DFT results

r²SCAN predicts that the LiNbO3-type zinc metastannate (011̄5) surface [R3c, #161] (remark: may be polar) has a surface energy γ of 1.65 J/m^2.

r²SCAN predicts that Sr₂CaZn₃Sn₄ [P4̄m2, #115] has a bandwidth of hyperbolic dispersion of 0.54 eV and an absorptive part ε2 of the interband dielectric function averaged from 800 to 2500 nm of 19.

Experiment gives Lu3Ga5O12 (Ia-3d) an optical gap of 5.53 eV (295 K, absorption onset). HSE06 gives lutetium gallium garnet (Lu₃Ga₅O₁₂) [Ia3̄d, #230] a calculated band gap of 5.19 eV.

PBEsol predicts that a neutral Ru vacancy (next to 3 Al, 4 Nb and 1 Ti) in TiNb2Ru4Al [R-3m] (32-atom cell) has a density of electronic states g(E) within roughly 0.4 eV on either side of the Fermi level of 0.399 states/eV per atom.

HSE06 gives SrFeF₅ [P2₁/c, #14] a high-frequency dielectric constant of 2.36, a n of 1.54, a n_max − n_min of 0.038, an optical reflectivity at photon energies below Eg of 0.045 and an optical polarizability of 7.00 Å³ per formula unit.

HSE06 predicts that C₁₈H₁₈N₄NiO₆ [P1̄, #2] has a calculated minimum direct band gap of 3.54 eV.

r²SCAN gives FeTh2S5 [C2/c] a shear elastic modulus of 35.7 GPa, a Young's modulus of elasticity of 94.4 GPa, a Poisson's ratio (μ) of 0.32, a crystallographic density Dx of 6.53 g/cm^3, an incompressibility K of 87.4 GPa and a universal anisotropy index A^U of 0.72.

r²SCAN predicts that a dilute As solute in A15 V3Ge [Pm-3n] (remark: it replaces Ge; with a chemical potential of -1.46 eV for the replaced atom) has a heat of solution with respect to the pure elemental solute of -2.06 eV.

r²SCAN gives BaMg₂Ga₂N₄ [Cm, #8] (600 K) a phonon frequency at 50% of cumulative κ_lat (grain size 100 nm) of 84 cm^-1 and a phonon frequency at 90% of cumulative κ_lat (grain size 100 nm) of 303 cm^-1.

r2SCAN+DMFT at 600 K with a fixed double counting predicts that FePd₂Au [P4/mmm, #123] (double counting: fixed, bands: r2scan, kelvin: 600) has a proportion of states on the magnetic ions at the poorer edge of the DMFT band gap, defined as 0 if the gap is absent or set by a broad band of 0.00 % and a mean persistent Fe moment (DMFT) of 2.99 μB.

r²SCAN predicts that Ag3MnCr8S16 [R3m] has a S 3p electron count per atom (filled states) of 4.7 and a normalized first moment of the occupied S 3p projected density of states about EF of -3.14 eV.

r2SCAN+rVV10 predicts that Sr₂MgP₂ [Cmc2₁, #36] (300 K) has a median free path ℓ of the phonons that carry heat of 49 nm, a median phonon group velocity (heat-carrying modes) of 2.7 km s⁻¹ and a median relaxation time τ of the heat carriers of 17 ps.

HSE06 gives BaSiP₂ [I4̄2d, #122] a ΔHf of -0.79 eV per atom.

HSE06 gives ZnGa₁₂O₁₉ [R3̄, #148] a calculated minimum direct band gap of 4.08 eV and a calculated Eg (with SOC) of 3.96 eV.

r2SCAN+U predicts that Sr₃FeSn₂O₉ [P3̄m1, #164] has a magnetic moment of 0.27 μ_B/atom.

r2SCAN+U predicts that CrTiVO6 [P42nm] has a VBM offset between the two spin channels of 0.63 eV and a spin splitting between the conduction band edges of 0.36 eV.

r²SCAN gives V₂Pd₆Pt [C2/m, #12] a shear elastic modulus of 78.6 GPa, a Young's modulus of elasticity of 207 GPa, a Poisson's ratio (μ) of 0.32, a crystallographic density Dx of 11.8 g/cm^3, an incompressibility K of 186 GPa and a universal anisotropy index A^U of 0.76.

r²SCAN gives GdLu₃O₆ [Ia3̄, #206] a bulk modulus B0 of 159 GPa.

WC predicts that the Lu_Sc defect in ScTi₃ [P6₃/mmc, #194] (on 1 of 6 sublattice sites) (remark: doubtful: it includes the strain energy of another functional's geometry) has a substitutional energy of 0.24 eV.

r²SCAN gives Pd₃Pt₃Ga₂ [Pmmm, #47] a volume-normalized absorption cross section of a small nanosphere in water (400–700 nm) of 11 μm²/μm³ and a volume-normalized absorption cross section of a small nanosphere in water (700–1350 nm) of 4.1 μm²/μm³.

r²SCAN gives LuNiGa4 [Cmcm] a magnitude of CQ(Ni) of 6.66 MHz and a highest ν_NQR(Ni) of 3.46 MHz.

r²SCAN predicts that Li₄RhIrGa₂ [P4̄m2, #115] has an imaginary part of the interband dielectric function at 3 eV of 7.9 and an imaginary part of the interband dielectric function at 5 eV of 3.3.

r²SCAN gives Hf₂Pd₉Ga [P4/mmm, #123] a Fermi-level DOS projected onto Hf 5d orbitals (per eV per Hf atom) of 0.27, a Fermi-level DOS projected onto Pd 4d orbitals (per eV per Pd atom) of 0.12, a Fermi-level DOS projected onto Ga 4s orbitals (per eV per Ga atom) of 0.059 and a Fermi-level DOS projected onto Ga 4p orbitals (per eV per Ga atom) of 0.14.

r2SCAN+rVV10 predicts that In₄AlPAs₄ [Imm2, #44] has a hole effective mass (harmonic mean over directions) of 0.118 m₀.